TiTaW4 (Cmmm) by PBEsol (remark: without LO-TO splitting) → maximum zone-center phonon frequency (no LO-TO splitting) 267 1/cm
Yb6NbO12 (R-3), on the lattice of Y6NbO12 by MACE-MPA-0 (machine-learned potential) (remark: without LO-TO splitting) → maximum zone-center phonon frequency (no LO-TO splitting) 716 1/cm
W3NbSi2C6 (P3m1) by r2SCAN (remark: without LO-TO splitting) → maximum zone-center phonon frequency (no LO-TO splitting) 763 1/cm
BaMg2Si2 (I4/mmm) by r2SCAN (remark: without LO-TO splitting) → maximum zone-center phonon frequency (no LO-TO splitting) 353 1/cm
SrCO3 (R3m), -1% uniaxial strain along [1-100] by HSE06 (remark: without LO-TO splitting) → maximum zone-center phonon frequency (no LO-TO splitting) 1489 1/cm; vs observed: unstrained SrCO3 (Pnma): highest zone-centre phonon 1546 cm⁻¹ (298 K, Raman spectroscopy)
Pt4Ag (R-3m) by r2SCAN (remark: without LO-TO splitting) → maximum zone-center phonon frequency (no LO-TO splitting) 176 1/cm
In4AuSb5 (I-4) by PET-MAD-S 1.6 (machine-learned potential) (remark: without LO-TO splitting) → maximum zone-center phonon frequency (no LO-TO splitting) 172 1/cm
Yb2Ru2O7 pyrochlore by PBEsol+U (remark: without LO-TO splitting) → maximum zone-center phonon frequency (no LO-TO splitting) 729 1/cm
FeNbF6 (Fm-3m), +0.5% biaxial strain in the (001) plane by PET-OMat-S (machine-learned potential) (remark: without LO-TO splitting) → maximum zone-center phonon frequency (no LO-TO splitting) 618 1/cm
Ag2AuGaF6 (C2/m) by r2SCAN (remark: without LO-TO splitting) → maximum zone-center phonon frequency (no LO-TO splitting) 557 1/cm
GeC (P3m1), at 5 GPa by GFN1-xTB (tight binding) (remark: without LO-TO splitting) → maximum zone-center phonon frequency (no LO-TO splitting) 710 1/cm
NaLa2TaO6 (P21/c) by PBEsol (remark: without LO-TO splitting) → maximum zone-center phonon frequency (no LO-TO splitting) 725 1/cm
Ba2AlMoO6 (I4/mmm) by r2SCAN+U (remark: without LO-TO splitting) → maximum zone-center phonon frequency (no LO-TO splitting) 762 1/cm
MnPd3Au4 (Immm) by MACE-MPA-0 (machine-learned potential) (remark: without LO-TO splitting) → maximum zone-center phonon frequency (no LO-TO splitting) 186 1/cm
VS2IBr (P-1), on the lattice of NbS2IBr by rVV10 (remark: without LO-TO splitting) → maximum zone-center phonon frequency (no LO-TO splitting) 562 1/cm
Cd3ZnSe4 (R3m), on the lattice of Cd3ZnS4 by r2SCAN (remark: without LO-TO splitting) → maximum zone-center phonon frequency (no LO-TO splitting) 263 1/cm
PdGeS4 (C2/m) by r2SCAN+D3(BJ) (remark: without LO-TO splitting) → maximum zone-center phonon frequency (no LO-TO splitting) 362 1/cm
CdPb3S3Se (R3m) by PET-MAD-S 1.6 (machine-learned potential) (remark: without LO-TO splitting) → maximum zone-center phonon frequency (no LO-TO splitting) 243 1/cm
β-Ga2O3 (C2/m), +1.5% biaxial strain in the (010) plane by PBEsol (remark: without LO-TO splitting) → maximum zone-center phonon frequency (no LO-TO splitting) 708 1/cm; vs observed: unstrained Ga2O3 (β, C2/m): highest zone-centre phonon 772 cm⁻¹ (298 K, Ag(10), highest Raman-active mode)
Ba2AuN (R-3m) by PBEsol (remark: without LO-TO splitting) → maximum zone-center phonon frequency (no LO-TO splitting) 338 1/cm
YRuIrSi2 (I-4m2) by PBEsol (remark: without LO-TO splitting) → maximum zone-center phonon frequency (no LO-TO splitting) 461 1/cm
C3H5NTe2 (P-1), on the lattice of C3H5NSe2 by r2SCAN+D3(BJ) (remark: without LO-TO splitting) → maximum zone-center phonon frequency (no LO-TO splitting) 3144 1/cm
NaGaO2 (P63/mmc) by MACE-MPA-0 (machine-learned potential) (remark: without LO-TO splitting) → maximum zone-center phonon frequency (no LO-TO splitting) 644 1/cm
La4O (Pm-3m), -2.4% biaxial strain in the (110) plane by HISS (remark: without LO-TO splitting) → maximum zone-center phonon frequency (no LO-TO splitting) 266 1/cm
Sc5NCl8 (C2/m) by r2SCAN (remark: has imaginary modes; without LO-TO splitting) → maximum zone-center phonon frequency (no LO-TO splitting) 511 1/cm
Mg4La2PtLi (Amm2) by PET-OMAD-S (machine-learned potential) (remark: without LO-TO splitting) → maximum zone-center phonon frequency (no LO-TO splitting) 338 1/cm
Zn3CdGe4As6Sb2 (P1) by SevenNet-0 (machine-learned potential) (remark: without LO-TO splitting) → maximum zone-center phonon frequency (no LO-TO splitting) 220 1/cm
CaCoS2O8 (C2/m) by HSE06 (remark: without LO-TO splitting) → maximum zone-center phonon frequency (no LO-TO splitting) 1265 1/cm
anhydrous copper nitroprusside (FeCuC5N6O), +2.4% biaxial strain in the (001) plane, other dimensions held by PBEsol (remark: without LO-TO splitting) → maximum zone-center phonon frequency (no LO-TO splitting) 2195 1/cm
Ti2CCl2 (P-3m1) by HSE06+D3(BJ) (remark: without LO-TO splitting) → maximum zone-center phonon frequency (no LO-TO splitting) 648 1/cm
Sr2CdAsSb (Cmc21), +1% biaxial strain in the (010) plane by r2SCAN (remark: without LO-TO splitting) → maximum zone-center phonon frequency (no LO-TO splitting) 163 1/cm
Mg4Ir8Al3Si (Pm-3m) by SevenNet-l3i5 (machine-learned potential) (remark: without LO-TO splitting) → maximum zone-center phonon frequency (no LO-TO splitting) 420 1/cm